First-principles data

CdZn4SeTe4 (R3m), +1.2% biaxial strain in the (10-10) plane; PET-MAD-S 1.6 (machine-learned potential); lowest optical phonon at the zone centre (negative if imaginary) 27.56 cm⁻¹
samarium oxide Sm2O3 (C2/m); PBEsol; formation energy -3.5 eV per atom [expt.: formation enthalpy -3.779 eV/atom (powder, 298.15 K, assessed combustion and solution calorimetry)]
half-Heusler TaCoSn (F-43m), point defect Vac_Ta; r²SCAN with HSE06 band edges; zero phonon line (hole capture at charge -2) 0.86 eV; relaxation energy (hole capture at charge -2) 0.09 eV; emission peak if radiative (hole capture at charge -2) 0.78 eV; emission width at 300 K (hole capture at charge -2) 0.16 eV
ZnSiN2 (R3m); r2SCAN; hole mass (harmonic mean over directions) 0.683 m_e
Ta5NbCN2 (P3m1); r2SCAN; volume 14 Å³ per atom
P4/mmm TiAl(101) on F-43m BAs(110); r²SCAN+rVV10 (remark: this method failed a lab check: work of separation); work of separation 2.68 J/m²
zinc beryllium selenide ZnBeSe2 (I-42d), point defect H_i; r²SCAN with HSE06 band edges; transition level above valence band (+1/-1) 1.63 eV; transition level below conduction band (+1/-1) 1.98 eV
AgInF6 (R-3); r2SCAN; electron mass (in the ab plane) 11 m_e
LiNbO3-type ZnGeO3 (R3c), O 1s core-level photoemission, reference: IrO2, in space group 136; r2SCAN; binding energy from the valence band top 528.82 eV; binding energy shift -1.18 eV; initial state part of the shift -2.85 eV; screening part of the shift 1.68 eV
Mo2SeS3 (P3m1), point defect H_i; r²SCAN+rVV10 with HSE06 band edges; transition level above valence band (+1/0) 1.10 eV; transition level below conduction band (+1/0) 0.07 eV
UH4C8O6 (P-1); r²SCAN+rVV10; elastic constant (C45) 23.5 GPa; elastic constant (C46) -16.0 GPa; elastic constant (C56) -10.8 GPa
strontium iridium oxide SrIr2O6 (C2/m), (111) facet; r2SCAN; surface energy 0.9 J/m²
a-Ge0.2Te0.49Se0.31; r²SCAN with HSE06's shift (remark: a learned potential made the glass; this method failed a lab check: Tauc gap, between like materials); computed Tauc gap 0.752 eV
AgHg3SbO6 (R-3c), Sb-121 Mossbauer data; r2SCAN; isomer shift against InSb (Sb) 7.25 mm/s; quadrupole coupling (Sb) 0.05 mm/s; field gradient Vzz (Sb) -0.11 ×10²¹ V/m²; field gradient's asymmetry (Sb) 0.00
lanthanum scandium indium telluride La2ScIn3Te6 (Cm); HSE06; hole mass (harmonic mean over directions) 0.219 m_e; highest zone-centre vibration of the computed cell 190.4 cm⁻¹; energy of mixing from ScInTe2 and LaInTe2 in the R3m structure 14.36 meV/atom
tetragonal Mo5Si3 (I4/mcm), Mo migration by the vacancy mechanism, path: the easiest; r²SCAN on a learned potential's paths; migration barrier 2.04 eV
LiSbS2 (C2/c); HSE06 + SOC; undoped Seebeck coefficient (600 K) -38 μV/K; undoped Seebeck coefficient (900 K) -77 μV/K
copper tin bromide CuSnBr3 (C2/m); r²SCAN+rVV10; volume 28 Å³ per atom
zinc hafnium nitride ZnHf6N3 (P21/m); r2SCAN; resistivity times mean free path along worst axis 41.0 ×10⁻¹⁶ Ω m²
Ti4CuAuN2 (P-6m2); r2SCAN; mean Bader basin volume (Ti) 9.6 Å³; mean Bader basin volume (Cu) 19.4 Å³; mean Bader basin volume (Au) 22.8 Å³; mean Bader basin volume (N) 11.2 Å³
Eu2Co2GeC (Immm); r2SCAN; states at the Fermi level 0.74 per eV per atom
manganese tin sulfide Mn2SnS6 (C2/m); r²SCAN+rVV10; energy above hull 28 meV/atom; cohesive energy 3.88 eV/atom; density 3.89 g/cm³; formation energy with spin-orbit coupling -0.677 eV/atom
barium gold fluoride BaAu2F8 (I422); r2SCAN; rms displacement at 298 K (Ba, c) 0.120 Å; rms displacement at 298 K (Ba, perpendicular to c) 0.138 Å; rms displacement at 298 K (Au, c) 0.149 Å; rms displacement at 298 K (Au, perpendicular to c) 0.126 Å; rms displacement at 298 K (F, c) 0.197 Å; rms displacement at 298 K (F, perpendicular to c) 0.180 Å
MnAu6Ge (I4/mmm); r2SCAN; wavelength (dip in reflectance) 510 nm; reflectance (dip in reflectance) 52 %